Q: What does MACE-MPA-0 (machine-learned potential) give for CdZn2STe2 (I-4m2)?
A: The volume is 28.6 Å³/atom.

Q: What does r2SCAN give for K3Tl3ZrO8 (R-3m)?
A: The volume is 16.5 Å³/atom.

Task: estimate the r2SCAN result for thortveitite-type magnesium pyroarsenate (C2/m).
Answer: electron mass 26° off the c-axis 0.38 m_0, conduction-band effective mass 26° off the bc-plane normal 0.46 m_0 and electron m* (∥ b) 0.47 m_0

Q: What does HSE06 give for manganese orthotitanate (P4_322)?
A: The computed VBM–CBM gap is 2.77 eV.

Q: What does r2SCAN give for CsSn2Br5 (I4/mcm)?
A: The unit cell dimension a is 8.566 Å, the c is 15.64 Å, the crystal density is 4.456 g/cm3, the average distance from each atom to its closest neighbor is 2.904 Å, the minimum first-shell coordination distance d_min of Br is 2.727 Å and the distance from Br to its farthest first-shell neighbor is 3.124 Å.
When CsSn2Br5 (I4/mcm) is measured, a = 8.504, c = 15.299 Å (powder, 295 K, synchrotron XRD).

Q: What does r2SCAN give for BaAgPO4 (I-4) (remark: without LO-TO splitting)?
A: The top zone-centre optical mode is 1005 cm⁻¹.

Q: What does rigid-ion Morse (force field) give for thortveitite-type scandium pyrogermanate (C2/m) (ε_biax = +0.75% in the (100) plane)?
A: The softest optical mode frequency at q = 0 (negative if unstable) is 125.2 cm⁻¹.

Task: estimate the r2SCAN result for Y2Cu2Te (P-6m2).
Answer: volume 23.2 Å³/atom

Task: estimate the HSE06 result for lithium aluminum nitride (Ia-3).
Answer: ε_inf 4.13, index of refraction (n) 2.03, birefringence Δn 0.000, below-gap reflectance 0.116 and electronic polarizability αe 6.38 Å³ per formula unit

Task: estimate the r2SCAN result for BaCuIn3 (I4mm).
Answer: Vzz(Ba) 4.74 ×10²¹ V/m², EFG asymmetry parameter η at the Ba site 0.00, Ba NQCC (absolute value) 27.0 MHz, highest nuclear quadrupole resonance frequency of barium 13.5 MHz, Vzz(Cu) -0.65 ×10²¹ V/m² and EFG asymmetry parameter η at the Cu site 0.00

Q: What does r2SCAN give for the (10-11) surface of Zr10Ga6N (P-31m) (outermost layer Ga (out of ZrGa), subsurface Zr, Zr (out of ZrGa) and ZrGa)?
A: The surface energy is 1.97 J m⁻².

Q: What does r2SCAN give for Hf4BN2 (Cmcm)?
A: The avg. Bader charge (Hf) is 1.52 e, the avg. Bader charge (B) is -2.11 e and the avg. Bader charge (N) is -1.99 e.

Task: estimate the r2SCAN result for BaMg2GeSi (I4mm).
Answer: second-order elastic constant C11 112 GPa, second-order elastic constant C12 18.2 GPa, second-order elastic constant C13 29.1 GPa, second-order elastic constant C33 81.1 GPa, second-order elastic constant C44 52.0 GPa and second-order elastic constant C66 38.2 GPa

Q: What does r²SCAN with HSE06's shift give for amorphous As21Ge18Se61 (remark: a learned potential made the glass; this method failed a lab check: Tauc gap, between like materials)?
A: The computed optical gap E_opt from Tauc extrapolation is 1.683 eV.

Q: What does r²SCAN+rVV10 give for InZr4S8 (R-3m)?
A: The imaginary dielectric function ε2 (interband only) at 3 eV is 8.1 and the imaginary dielectric function ε2 (interband only) at 5 eV is 5.1.

Task: estimate the HSE06 result for KLaSnF6 (P3).
Answer: softest optical mode frequency at q = 0 (negative if unstable) 36.46 cm⁻¹

Q: What does PBEsol give for In2NAs (R3m) (lattice parameters set to In2NSb values)?
A: The N(E) within ~0.2 eV of EF is 0.283 states/eV per atom.

Q: What does r2SCAN give for BeZnGe2As4 (I-42m) (at 300 K)?
A: The median mean free path of heat-carrying phonons is 250 nm, the κ-weighted median phonon speed is 2.6 km/s and the median τ of heat-carrying phonons is 75 ps.

Q: What does HSE06 give for B2AsSb (R3m) ((0001) in-plane biaxial strain of +2.4%, no out-of-plane cell relaxation)?
A: The computed minimum vertical band gap is 1.678 eV.

Task: estimate the r2SCAN result for Ca3Ag8Ga3 (Immm).
Answer: ρλ along the worst axis 19.7 ×10⁻¹⁶ Ω m²

Task: estimate the r2SCAN result for Ag migration by the interstitial mechanism in In2O3 (bixbyite, charge +1) (remark: this method missed its lab check).
Answer: three-dimensional diffusion barrier 1.25 eV

Q: What does r2SCAN give for Na2SrOsO5 (Immm)?
A: The energy above hull (E_hull) is 51 meV per atom, the crystal binding energy relative to isolated atoms is 4.79 eV per atom, the crystal density is 5.64 g/cm3 and the formation energy per atom including spin-orbit coupling is -1.877 eV per atom.

Task: estimate the PBEsol result for Mg4Co8Al3Si (Pm-3m).
Answer: arithmetic mean of the Voigt and Reuss shear moduli 102.7 GPa, Young's modulus (Voigt–Reuss–Hill average) 252.7 GPa, elastic modulus C11 269.5 GPa, elastic modulus C12 99.49 GPa, elastic modulus C44 116.5 GPa and isotropic Poisson ratio (VRH) 0.230

Q: What does PET-OMAD-S (machine-learned potential) give for Cd3MgSTe3 (R3m)?
A: The softest optical mode frequency at q = 0 (negative if unstable) is 22.01 cm⁻¹, the direction-averaged lattice contribution to the thermal conductivity at 300 K is 3.348 W/m·K, the phonon thermal conductivity κph in the plane normal to c at 300 K is 3.754 W/m·K, the lattice thermal conductivity in the c direction at 300 K is 2.537 W/m·K and the direction-averaged lattice contribution to the thermal conductivity at 300 K with every element isotopically pure is 3.395 W/m·K.

Q: What does r²SCAN+rVV10 with HSE06 band edges give for a La2O2Se(01-11)/Cu2CdGeS4(010) junction?
A: The ΔEv (film relative to the substrate) is 0.24 eV and the ΔEc (film relative to the substrate) is 1.80 eV.

Q: What does r2SCAN give for EuNbO3 (Imma)?
A: The ħω_p is 4.19 eV, the vF,rms is 5.10 ×10⁵ m/s, the bulk resistivity × electron mean free path is 14.8 ×10⁻¹⁶ Ω m², the ωp,min is 4.15 eV, the largest principal plasma frequency is 4.24 eV and the resistivity × MFP along the best axis is 14.5 ×10⁻¹⁶ Ω m².

Task: estimate the r2SCAN result for the (311) surface of Ca2Sc5O9 (C2/m).
Answer: workfunction 2.60 eV

Task: estimate the r2SCAN result for Nb6RuPd (Pm-3).
Answer: imaginary dielectric function ε2 (interband only) at 3 eV 19 and imaginary dielectric function ε2 (interband only) at 5 eV 13

Task: estimate the PET-OMat-S+D3(BJ) (machine-learned potential) result for C10H2Cl2O2S2 (P2_1/c) (at 4 GPa).
Answer: softest optical mode frequency at q = 0 (negative if unstable) 27.07 cm⁻¹

Task: estimate the r2SCAN result for yttrium oxyselenide (P6_3/mmc).
Answer: energy above hull (E_hull) 0.0 meV per atom, crystal binding energy relative to isolated atoms 6.71 eV per atom and crystal density 5.53 g/cm3

Q: What does r2SCAN give for Rb2LiCoH6 (P-3m1) (remark: without LO-TO splitting)?
A: The top zone-centre optical mode is 1744 cm⁻¹.

Q: What does r2SCAN give for EuFe4Al8 (I4/mmm)?
A: The per cent change in a-axis length for a unit-cell volume change of 1 per cent is 0.33 and the per cent change in c-axis length for a unit-cell volume change of 1 per cent is 0.34.